Within r²SCAN+U, ZnNiGeO4 (space group P4122) is found to have a mean phonon frequency ⟨ω⟩ for Zn atoms of 190 cm-1, a mean phonon frequency ⟨ω⟩ for Ni atoms of 245 cm-1, a mean phonon frequency ⟨ω⟩ for Ge atoms of 283 cm-1 and a mean phonon frequency ⟨ω⟩ for O atoms of 494 cm-1.

HfRuCoAl (space group F4̄3m, No. 216) was studied in LDA, where its mean density of states in a window of roughly ±0.2 eV centred on EF equals 0.127 states/eV per atom.

ordered inverse spinel Mg₂TiO₄ was studied in r2SCAN, where its incompressibility equals 160 GPa. In the lab, Mg2TiO4 (cubic inverse spinel, Fd-3m) shows a bulk modulus of 152 GPa (ultrasonic measurements).

PbMn5Cl12 (space group C2/m) was studied in HSE06, where its maximum absolute local magnetic moment on Mn (atomic-sphere integration) equals 4.53 Bohr magnetons.

AgInTeSe (space group I2₁2₁2₁, No. 24) (temperature: 600, bands: hse06, carriers: electrons, doping: 19) was studied in perturbation theory (r²SCAN), where its AMSET input high-frequency relative permittivity equals 9.1.

GdSnO (space group P4/nmm, No. 129) was studied in MACE-MPA-0 (machine-learned potential) (remark: without LO-TO splitting), where its ω_max(Γ) equals 445 cm-1.

Within r2SCAN, orthorhombic MgSnN₂ is found to have an electron Fröhlich parameter αe of 0.428, an electron polaron binding energy of 35 meV, a polaron mass for electrons of 0.20 m₀, a hole polaron coupling constant (Froehlich alpha) of 1.14 and a hole polaron binding energy of 95 meV.

Cs₃Ag₂PdF₉ (space group P3̄m1, No. 164) was studied in r2SCAN, where its energy separation between the two highest valence bands equals 0.00 eV.

Within TM, Ti₃Cu₂In₃ (space group P6̄2m, No. 189) (-0.8% (0001) biaxial strain) is found to have a mean density of states in a window of roughly ±0.2 eV centred on EF of 0.711 states/eV per atom, a spin polarisation of the electronic states near the Fermi level of -42.28 % and a largest local magnetic moment (spin contribution) of 0.184 Bohr magnetons.

Within r2SCAN, TaNb2W3 (space group P4/mmm) is found to have a density of electronic states at εF of 0.66 per eV per atom.

PtF4 (space group Cmce) was studied in r²SCAN+rVV10, where its in-plane effective electron mass m*e,∥ equals 1.7 m₀, its density-of-states mass of conduction electrons equals 2.3 m₀, its NC (300 K) equals 8.6e+19 cm⁻³, its energy difference between the first and second conduction bands equals 1.78 eV, its mh* equals 7.6 m₀ and its effective mass of holes within the layers equals 5.1 m₀.

Within r²SCAN+rVV10, UI3Br (space group Cmcm) is found to have an electron mass parallel to the a-axis of 4.1 m₀.

Within r²SCAN with spin–orbit coupling, hole transport in Sr₂LaTaN₄ (space group Pmn2₁, No. 31) is found to have a 300 K Seebeck coefficient when doped to 1e+18 carriers per cubic centimeter of 641 μV/K, a 300 K Seebeck coefficient when doped to 1e+19 carriers per cubic centimeter of 443 μV/K, a 300 K Seebeck coefficient when doped to 1e+20 carriers per cubic centimeter of 245 μV/K and a 300 K Seebeck coefficient when doped to 1e+21 carriers per cubic centimeter of 67 μV/K.

Ni₆SnSi (space group P4/mmm, No. 123) was studied in r2SCAN, where its incompressibility equals 208 GPa.

NiZnAl₄ (space group P4/mmm, No. 123) was studied in r2SCAN, where its incompressibility equals 99 GPa.

The (010) surface of YNiGe2 (space group Cmcm) (ending in Ge over Y) was studied in r2SCAN, where its mean in-plane tensile surface stress equals 0.8 N/m.

N-type carriers in arsenopyrite-type RuSbS was studied in HSE06 with spin–orbit coupling, where its (PF/τ)_max (300 K) equals 17 ×10¹⁰ W/(m K² s), its (PF/τ)_max (600 K) equals 40 ×10¹⁰ W/(m K² s) and its (PF/τ)_max (900 K) equals 53 ×10¹⁰ W/(m K² s).

Within r2SCAN, EuDyCuS3 (space group Pnma) is found to have a density-of-states mass of conduction electrons of 1.0 m₀, a NC (300 K) of 2.6e+19 cm⁻³, a splitting between the lowest CB and the next like-spin CB of 0.18 eV, a density-of-states mass md* for holes of 49 m₀, a NV (300 K) of 8.7e+21 cm⁻³ and a splitting between the top valence band and the next same-spin band of 0.00 eV.

Within r2SCAN, AgAlSbS4 (space group Imma) is found to have a reflectance at a wavelength of 450 nm of 30 %, a reflectance at a wavelength of 550 nm of 26 %, a reflectance at a wavelength of 633 nm of 23 % and a reflectance at a wavelength of 650 nm of 23 %.

N-type carriers in β-KBiS₂ was studied in r²SCAN with spin–orbit coupling (remark: The undoped crystal's own electrons and holes change the coefficient by 10 μV/K or more up to 10¹⁸ per cm³ at 900 K, and the second set's often at heavier doping and lower temperature too. Those values hang on the gap, and on giving electrons and holes the same relaxation time. r2SCAN usually makes a gap too narrow. HSE06 gives these bands a gap of 1.54 eV), where its (PF/τ)_max (300 K) equals 4.2 ×10¹⁰ W/(m K² s), its (PF/τ)_max (600 K) equals 11 ×10¹⁰ W/(m K² s) and its (PF/τ)_max (900 K) equals 17 ×10¹⁰ W/(m K² s).

CaAg₂F₈ (space group P4/mcc, No. 124) was studied in r2SCAN, where its 4d-projected electron count per Ag site in the occupied bands equals 8.9, its silver 4d band centre (filled states only, valence band top at zero) equals -2.96 eV, its 2p-projected electron count per F site in the occupied bands equals 5.6 and its fluorine 2p band centre (filled states only, valence band top at zero) equals -2.08 eV.

Within mBEEF, Cd₂HgS₂Te (space group Imm2, No. 44) is found to have a computed direct gap Eg,dir of 0.565 eV.

Tl₂Sc₂SnS₆ (space group C2/m, No. 12) was studied in r²SCAN+rVV10 shifted to the HSE06 gap, where its computed energy difference ΔE (absorption onset minus band gap) equals 0.91 eV, its direct-transition absorption onset at α = 10 × 10⁴ cm⁻¹ equals 2.70 eV, its α at 589 nm (direct transitions only) equals 0.97 per μm and its ideal solar conversion efficiency of a 0.5 micron thick PV cell without phonon-assisted absorption equals 12.3 %.

Within r2SCAN, BaPt₄Si₁₂ (space group Im3̄, No. 204) is found to have a reflection dip wavelength λ_dip of 560 nm and a reflectance at the local minimum of the reflection spectrum of 39 %.